First-principles data

According to r²SCAN, harmonic, monoclinic Ti₂NiSi₂ [#12] has a phonon entropy at 298 K calculated with r2SCAN of 114.0 J/(mol K), a highest Γ-point phonon frequency without LO-TO splitting (r2SCAN) of 465 cm-1, a largest-magnitude imaginary frequency in the r2SCAN phonon spectrum (shown as negative, 0 if none) of 0 cm-1, a r2SCAN-calculated lowest optical vibrational frequency at Γ (minus sign for imaginary modes) of 116 cm-1, a r²SCAN mean phonon frequency of 268 cm-1 and a r2SCAN ZPE of 49.8 meV per atom.
Experimentally, CuWO4 (P-1) has a standard entropy of 129 J/(mol K) (298 K) and a highest zone-centre phonon of 905.9 cm⁻¹ (single crystal, Raman scattering). According to harmonic phonons (r²SCAN, with PBEsol+U's Born charges), triclinic CuWO₄ [#2] has a phonon entropy at 298 K calculated with r2SCAN of 115.2 J/(mol K), a harmonic heat capacity CV at 298 K (r2SCAN) of 110.4 J/(mol K), a highest Γ-point phonon frequency without LO-TO splitting (r2SCAN) of 896 cm-1, a largest-magnitude imaginary frequency in the r2SCAN phonon spectrum (shown as negative, 0 if none) of 0 cm-1, a r2SCAN-calculated lowest optical vibrational frequency at Γ (minus sign for imaginary modes) of 95 cm-1 and a r²SCAN mean phonon frequency of 384 cm-1.
At the harmonic phonons (r²SCAN, with PBEsol+U's Born charges) level, orthorhombic Zn₂VO₄ [#74] shows a phonon entropy at 298 K calculated with r2SCAN of 137.9 J/(mol K), a harmonic heat capacity CV at 298 K (r2SCAN) of 136.5 J/(mol K), a highest Γ-point phonon frequency without LO-TO splitting (r2SCAN) of 692 cm-1, a largest-magnitude imaginary frequency in the r2SCAN phonon spectrum (shown as negative, 0 if none) of 0 cm-1, a r2SCAN-calculated lowest optical vibrational frequency at Γ (minus sign for imaginary modes) of 86 cm-1 and a r²SCAN mean phonon frequency of 341 cm-1.
At the r²SCAN, harmonic level, monoclinic CuSn₂As₃ [#9] shows a phonon entropy at 298 K calculated with r2SCAN of 223.2 J/(mol K), a highest Γ-point phonon frequency without LO-TO splitting (r2SCAN) of 234 cm-1, a largest-magnitude imaginary frequency in the r2SCAN phonon spectrum (shown as negative, 0 if none) of 0 cm-1, a r2SCAN-calculated lowest optical vibrational frequency at Γ (minus sign for imaginary modes) of 47 cm-1, a r²SCAN mean phonon frequency of 150 cm-1 and a r2SCAN ZPE of 27.8 meV per atom.
At the r²SCAN, harmonic level, tetragonal YZn₃Ga [#107] shows a phonon entropy at 298 K calculated with r2SCAN of 185.0 J/(mol K), a highest Γ-point phonon frequency without LO-TO splitting (r2SCAN) of 245 cm-1, a largest-magnitude imaginary frequency in the r2SCAN phonon spectrum (shown as negative, 0 if none) of 0 cm-1, a r2SCAN-calculated lowest optical vibrational frequency at Γ (minus sign for imaginary modes) of 74 cm-1, a r²SCAN mean phonon frequency of 143 cm-1 and a r2SCAN ZPE of 26.6 meV per atom.
According to r²SCAN, harmonic, orthorhombic TaW₂B [#59] has a phonon entropy at 298 K calculated with r2SCAN of 101.2 J/(mol K), a highest Γ-point phonon frequency without LO-TO splitting (r2SCAN) of 624 cm-1, a largest-magnitude imaginary frequency in the r2SCAN phonon spectrum (shown as negative, 0 if none) of 0 cm-1, a r2SCAN-calculated lowest optical vibrational frequency at Γ (minus sign for imaginary modes) of 49 cm-1, a r²SCAN mean phonon frequency of 273 cm-1 and a r2SCAN ZPE of 50.7 meV per atom.
According to r²SCAN, harmonic, monoclinic MnFeNi₂B₄ [#6] has a phonon entropy at 298 K calculated with r2SCAN of 129.6 J/(mol K), a highest Γ-point phonon frequency without LO-TO splitting (r2SCAN) of 785 cm-1, a largest-magnitude imaginary frequency in the r2SCAN phonon spectrum (shown as negative, 0 if none) of 0 cm-1, a r2SCAN-calculated lowest optical vibrational frequency at Γ (minus sign for imaginary modes) of 194 cm-1, a r²SCAN mean phonon frequency of 399 cm-1 and a r2SCAN ZPE of 74.2 meV per atom.
At the r²SCAN, harmonic level, orthorhombic TaNiGa [#62] shows a phonon entropy at 298 K calculated with r2SCAN of 94.2 J/(mol K), a highest Γ-point phonon frequency without LO-TO splitting (r2SCAN) of 301 cm-1, a largest-magnitude imaginary frequency in the r2SCAN phonon spectrum (shown as negative, 0 if none) of 0 cm-1, a r2SCAN-calculated lowest optical vibrational frequency at Γ (minus sign for imaginary modes) of 74 cm-1, a r²SCAN mean phonon frequency of 185 cm-1 and a r2SCAN ZPE of 34.3 meV per atom.
According to harmonic phonons (r²SCAN, with PBEsol+U's Born charges), rhombohedral TlFeF₆ [#148] has a phonon entropy at 298 K calculated with r2SCAN of 218.4 J/(mol K), a harmonic heat capacity CV at 298 K (r2SCAN) of 171.2 J/(mol K), a highest Γ-point phonon frequency without LO-TO splitting (r2SCAN) of 564 cm-1, a largest-magnitude imaginary frequency in the r2SCAN phonon spectrum (shown as negative, 0 if none) of 0 cm-1, a r2SCAN-calculated lowest optical vibrational frequency at Γ (minus sign for imaginary modes) of 112 cm-1 and a r²SCAN mean phonon frequency of 254 cm-1.
According to r²SCAN, harmonic, monoclinic Fe₃NiP₄ [#6] has a phonon entropy at 298 K calculated with r2SCAN of 170.4 J/(mol K), a highest Γ-point phonon frequency without LO-TO splitting (r2SCAN) of 435 cm-1, a largest-magnitude imaginary frequency in the r2SCAN phonon spectrum (shown as negative, 0 if none) of 0 cm-1, a r2SCAN-calculated lowest optical vibrational frequency at Γ (minus sign for imaginary modes) of 159 cm-1, a r²SCAN mean phonon frequency of 278 cm-1 and a r2SCAN ZPE of 51.7 meV per atom.
According to r²SCAN, harmonic, orthorhombic YNiGe₃ [#65] has a phonon entropy at 298 K calculated with r2SCAN of 167.0 J/(mol K), a highest Γ-point phonon frequency without LO-TO splitting (r2SCAN) of 310 cm-1, a largest-magnitude imaginary frequency in the r2SCAN phonon spectrum (shown as negative, 0 if none) of 0 cm-1, a r2SCAN-calculated lowest optical vibrational frequency at Γ (minus sign for imaginary modes) of 31 cm-1, a r²SCAN mean phonon frequency of 169 cm-1 and a r2SCAN ZPE of 31.4 meV per atom.
At the r²SCAN, harmonic level, cubic TlPaO₃ [#221] shows a phonon entropy at 298 K calculated with r2SCAN of 167.0 J/(mol K), a highest Γ-point phonon frequency without LO-TO splitting (r2SCAN) of 408 cm-1, a largest-magnitude imaginary frequency in the r2SCAN phonon spectrum (shown as negative, 0 if none) of 0 cm-1, a lowest Γ-point optical phonon wavenumber from r2SCAN (negative values denote imaginary modes) of 52.2 cm-1, a r²SCAN mean phonon frequency of 216 cm-1 and a r2SCAN ZPE of 40.1 meV per atom.